| formula | space group | case | experiment | theory | remark | result |
|---|---|---|---|---|---|---|
| CdZnTe2(110) with a TaIr overlayer | - | - | - | r2SCAN with HSE06 band edges | this method failed its lab check | electron barrier 0.32 eV; hole barrier 1.15 eV |
| MnPd7 | Fm-3m | - | - | r2SCAN | - | states at the Fermi level 1.10 per eV per atom |
| YbPd2 | Fd-3m | - | - | LDA | - | density of states within about 0.2 eV of the Fermi level 0.633 states/eV per atom |
| strontium pyrotantalate (Sr2Ta2O7) | C2/m | - | - | r2SCAN | - | electron density of states mass 6.3 m_e; effective density of conduction states at 300 K 3.9e+20 per cm³; distance to the next conduction band 0.18 eV; hole mass 2.4 m_e; hole density of states mass 3.7 m_e; effective density of valence states at 300 K 1.8e+20 per cm³ |
| C4H9NaO7 | P-1 | p-type carriers | - | r2SCAN + spin-orbit coupling | The holes are so heavy that they may hop rather than move in bands, which the calculation assumes | highest power factor over relaxation time (300 K) 1.5 ×10¹⁰ W/(m K² s) |
| Cs3Ag2PdF9 | P-3m1 | - | - | r2SCAN | - | energy above hull 0.0 meV/atom; cohesive energy 3.45 eV/atom; density 5.66 g/cm³ |
| CsInPu2Cl8 | P2/m | - | - | r2SCAN+rVV10 | - | sizes of spin moments (with spin-orbit coupling, Pu) 4.50 μB |
| ZrCo4As2 | P4_2/mnm | - | - | r2SCAN | - | largest spin moment within a sphere 1.58 μB; best other order less best altermagnet -33 meV per magnetic atom |
| tetragonal BaC2 | I4/mmm | - | - | r2SCAN+rVV10 | - | volume 22.8 Å³/atom |
| YNi4Si | Cmmm | - | - | r2SCAN | - | lattice constant a 5.032 Å; lattice constant b 8.117 Å; lattice constant c 3.913 Å; density 7.311 g/cm³; mean distance to the nearest neighbour 2.428 Å; mean distance from Si to its 8 nearest neighbours 2.364 Å |
| ordered Mg0.8Zn0.2O | C2/m | - | - | r2SCAN | - | depth of the self-trapped hole's level 1.63 eV; hole self-trapping energy 0.565 eV |
| Ga2B2As3Sb | R3m | lattice parameters set to Ga2B2P3Sb values | - | PBEsol | - | lowest optical phonon at the zone centre (negative if imaginary) 39.51 cm⁻¹ |
| CoGa(110)/MgI2(0001) interface | - | - | - | r2SCAN+rVV10 | this method failed a lab check: work of separation | work of separation 0.271 J/m² |
| Tl6CdF8 | R-3 | - | - | r2SCAN | - | electrons per atom (filled shells, Tl 6s) 1.7; band centre from the valence band top (filled shells, Tl 6s) -2.65 eV; electrons per atom (filled shells, Tl 6p) 0.6; band centre from the valence band top (filled shells, Tl 6p) -2.70 eV; electrons per atom (filled shells, Cd 4d) 9.9; band centre from the valence band top (filled shells, Cd 4d) -6.12 eV |
| KZn4Sb3O12 | R3 | - | - | r2SCAN | - | quadrupole coupling size (Sb) 65.7 MHz; highest NQR line (Sb) 18.0 MHz |
| MgGeTeO6 | P-31c | - | - | DD-r2SCANH with spin-orbit coupling | - | excess of the least direct gap over the band gap by DD-r2SCANH 0.09 eV |
| RhAs2O6 | C2/m | - | - | r2SCAN shifted to the HSE06 gap | - | refractive index at long wavelengths 2.17; electronic permittivity 4.71; refractive index at 589 nm 2.27; birefringence at long wavelengths 0.102; birefringence at 589 nm 0.142; onset of direct absorption at 1 per μm 2.66 eV |
| Mg2PtGa8 | P4/mmm | - | - | r2SCAN | - | resistivity times mean free path along worst axis 11.3 ×10⁻¹⁶ Ω m² |
| Co2PdPt5 | I4/mmm | - | - | r2SCAN+rVV10 | - | volume 14.3 Å³/atom |
| film of Sr2GeSe4(100) on PtO2(010) | - | - | - | r2SCAN+rVV10 with HSE06 band edges | - | valence offset (film less substrate) 0.683 eV; conduction offset (film less substrate) 1.20 eV |
| VCo3 | P6_3/mmc | - | a = 5.032, c = 12.27 Å (diffraction) | vdW-DF2 | - | lattice constant a 5.081 Å; lattice constant c 12.378 Å |
| BaCdOS | P6_3mc | - | - | r2SCAN | - | volume 24.0 Å³/atom |
| F-43m NbFeSb(110) on I4/mmm Dy2O2Te(103) | - | - | - | r2SCAN+rVV10 with HSE06 band edges | 4f levels left out | valence offset (film less substrate) 0.60 eV; conduction offset (film less substrate) 0.19 eV |
| Ga2Al2P3As (11-20) surface | P3m1 | 9.7 Å thick layer | - | TASK | - | surface ionization energy 5.83 eV |
| glassy aluminum silicon hafnium titanium oxide (Al₀.₄₇Si₀.₂₁Hf₀.₁₉Ti₀.₁₃O₁.₇₆₅) | - | - | - | r2SCAN+rVV10 | a learned potential made the glass | electronic dielectric constant 3.24; static dielectric constant 10.2 |
| ZrPtZn | Pnma | - | - | r2SCAN | - | interband ε2 (3 eV) 13; interband ε2 (5 eV) 7.8 |
| HfTi2Ni2 (20-1) surface | C2/m | without spin polarization | - | r2SCAN | - | work function 3.35 eV |
| La3PdAu2 | Cmmm | - | - | r2SCAN | - | resistivity times mean free path along worst axis 16.1 ×10⁻¹⁶ Ω m² |
| Ti6NbIr5 | Immm | - | - | r2SCAN | - | unscreened plasma energy of free electrons 4.04 eV; least unscreened plasma energy over polarisations 3.20 eV; lowest plasmon 12.56 eV; sunlight absorbed by an opaque piece 39 %; daylight through a 10 nm film 14 %; width of hyperbolic range 0.00 eV |
| YFeCo4 | F-43m | - | - | revTPSS | - | volume 13.1 Å³/atom |
| Gd3Au7Sn3 | P6_3/m | - | - | r2SCAN | - | formation energy -0.68 eV/atom |
| BaRhSeO6 | P312 | - | - | optPBE-vdW | - | net magnetic moment 0.11 μB/atom |